First-principles data

* RhSbS3 (space group P21/m), sheet, 3 layers: r²SCAN+D3(BJ) energy of cleavage 0.4 J/m²
* hexagonal zinc telluride (space group #186): LDA lowest zone-centre optic mode frequency (negative when imaginary) 33.40 1/cm
* body-centered cubic metallic silver, +2.4% uniaxial strain along [001]: LDA average volume per atom 16 Å^3/atom; vs experimental value: unstrained Ag (Fm-3m): volume 16.87 Å³/atom (diffraction)
* Ca<sub>3</sub>SrBa<sub>3</sub> (space group #191): r2SCAN electronic DOS at the Fermi energy 0.85 per eV per atom
* hexagonal zirconium(II) oxide: PBEsol (remark: without LO-TO splitting) top zone-centre optical mode 534 1/cm
* ZnCd<sub>3</sub>S<sub>3</sub>Te (space group #156), +2% uniaxial strain along [11-20]: PBEsol E<sub>strained</sub> − E<sub>unstrained</sub> 1.145 meV atom⁻¹, axial stress under uniaxial loading (tensile positive) 0.856 GPa
* LaBa<sub>4</sub>O<sub>5</sub>(130) surface (space group #79), top layer O, then Ba<sub>4</sub>LaO<sub>3</sub>: r2SCAN E<sub>vac</sub> − E<sub>F</sub> 2.7 eV
* Au7In2Bi (space group Cmmm): r2SCAN interband contribution to ε<sub>2</sub> at 0.5 eV 92, interband contribution to ε<sub>2</sub> at 0.75 eV 72, interband contribution to ε<sub>2</sub> at 1 eV 56, interband contribution to ε<sub>2</sub> at 1.25 eV 44, interband contribution to ε<sub>2</sub> at 1.5 eV 29, interband contribution to ε<sub>2</sub> at 2 eV 18
* SrCaGa2 (space group Amm2): PBEsol cell parameter a 4.425 Å, b-axis length 4.094 Å, c-axis length 12.02 Å, mass per unit volume 4.074 g/cc, average nearest-neighbor distance 2.931 Å
* IGZO (space group #160), Ce replacing Zn, in the growth that favours it most: r²SCAN with HSE06 band edges (remark: further charges may be stable) defect formation energy of the +2 charge state for E<sub>F</sub> at the valence band edge -3.64 eV
* non-crystalline Si<sub>77</sub>N<sub>18</sub>B<sub>5</sub> (2.387 g/cc): r²SCAN+rVV10 (remark: a learned potential made the glass) pressure in the simulation cell -1.2 GPa
* Ga<sub>3</sub>BP<sub>4</sub> (space group #115), +0.75% biaxial strain in the (001) plane: MACE-MPA-0+D3(BJ) (machine-learned potential) average volume per atom 18 Å^3/atom
* IrCoCr<sub>2</sub> (space group #139): r2SCAN fractional change in magnetic moment per fractional change in volume 2.10, hydrostatic bulk modulus 153 GPa
* GaY<sub>6</sub>Te<sub>3</sub>S<sub>2</sub> (space group #12): r²SCAN+rVV10 real part of the dielectric function at 633 nm 1.6, imaginary part of the dielectric constant at a wavelength of 633 nm 8.5
* Al<sub>3</sub>ScN<sub>4</sub> (space group #8), Cd replacing Al: r²SCAN, against HSE06's band edges acceptor level position above E<sub>v</sub> 1.25 eV, deepest defect energy level (above the VBM or below the CBM, whichever is closer) 1.25 eV, defect-related photoluminescence (PL) peak energy 3.35 eV, defect capture barrier E<sub>b</sub> (classical) 6.68 eV
* Ta<sub>2</sub>O<sub>9</sub>Te<sub>2</sub> (space group #14), N replacing O, site 4e at 0.28 0.07 0.91: r²SCAN with HSE06 band edges number of unpaired electrons in the +3 charge state 0.00, number of unpaired electrons in the +2 charge state 1, number of unpaired electrons in the +1 charge state 0.00, number of unpaired electrons in the -1 charge state 0.00
* strontium yttrate (space group #227), Y on the Sr site, in the growth that favours it most: r²SCAN with HSE06 band edges (remark: further charges may be stable) defect formation energy of the +1 charge state for E<sub>F</sub> at the valence band edge -3.87 eV
* half-Heusler PtHfGe: PBEsol average volume per atom 19 Å^3/atom
* cubic LiCl(100)/triclinic HfZrO<sub>4</sub>(001) [baddeleyite (001)]: r²SCAN+rVV10 ideal work of separation 1.19 J/m², shortest nearest-neighbour distance across the interface 1.85 Å, interfacial dipole -0.794 eV
* Pt<sub>2</sub>AcLiGe<sub>2</sub> (space group #164): r2SCAN maximum ρλ over the transport axes 38.8 ×10⁻¹⁶ Ω m²
* GaRh<sub>2</sub>Mg (space group #123): r2SCAN (remark: metallic, and in good metals electrons carry most of the heat) bulk modulus divided by modulus of rigidity 1.90, longitudinal speed of sound 5.74 km/s, shear-wave speed c<sub>s</sub> 3.19 km/s, mean sound speed 3.55 km/s, Debye temperature 440 K, theoretical minimum κ<sub>L</sub> 1.2 W/m-K
* La8GaAl7O24 (space group R-3): HSE06 mass per unit volume 6.65 g/cc, decomposition energy (negative if stable) 5 meV atom⁻¹
* non-crystalline Ge<sub>29</sub>Sb<sub>24</sub>Te<sub>47</sub> (at.%): r²SCAN+D3 (remark: a learned potential made the glass) calculated bandgap without tail states 0.937 eV
* CuBiTe (space group #62): r²SCAN+rVV10 magnetic moment per atom 0.0 μ_B/atom
* Li2Ga2GeS6 (space group Fdd2): HSE06 ion-clamped dielectric constant 4.49, RI 2.12, optical birefringence 0.068, sub-gap reflectivity R 0.129, electronic part of the polarisability (α<sub>el</sub>) 30.8 Å³ per formula unit
* Pt<sub>3</sub>CuBS<sub>5</sub>(150) surface (space group #17): r2SCAN surface energy γ 0.9 J/m²
* GdRbSe<sub>2</sub> (space group #194): r²SCAN+rVV10 energy above hull (E<sub>hull</sub>) 0.0 meV atom⁻¹, cohesive energy 4.64 eV atom⁻¹, mass per unit volume 5.41 g/cc
* CrMgF<sub>6</sub> (space group #148): HSE06 lowest zone-centre optic mode frequency (negative when imaginary) 73.93 1/cm
* monoclinic lanthanum orthovanadate, at 300 K: r2SCAN a-axis phonon thermal conductivity κ<sub>ph</sub> 2.6 W/m-K, lattice contribution to the b-axis thermal conductivity 2.1 W/m-K, κ<sub>lat</sub> (c axis) 2.4 W/m-K
* Rh<sub>5</sub>Sc<sub>2</sub>GeB<sub>2</sub> (space group #127), holes in the valence band: HSE06+SOC thermoelectric power at 600 K and a carrier density of 1e+18 cm⁻³ -21 uV/K, thermoelectric power at 600 K and a carrier density of 1e+19 cm⁻³ -21 uV/K, thermoelectric power at 600 K and a carrier density of 1e+20 cm⁻³ -21 uV/K, thermoelectric power at 600 K and a carrier density of 1e+21 cm⁻³ -21 uV/K
* La2CuScTe5 (space group Cmc2_1, orthorhombic): r²SCAN+rVV10 bulk modulus divided by modulus of rigidity 1.88, longitudinal speed of sound 3.87 km/s, shear-wave speed c<sub>s</sub> 2.16 km/s, mean sound speed 2.41 km/s, Debye temperature 233 K, theoretical minimum κ<sub>L</sub> 0.48 W/m-K
* 1L ZrNCl on an Ag(111) electrode: r²SCAN+rVV10 with HSE06 band edges (remark: this method failed a lab check: a barrier's change between two contacts, against spectra) n-type barrier height 0.156 eV, p-type barrier height 2.73 eV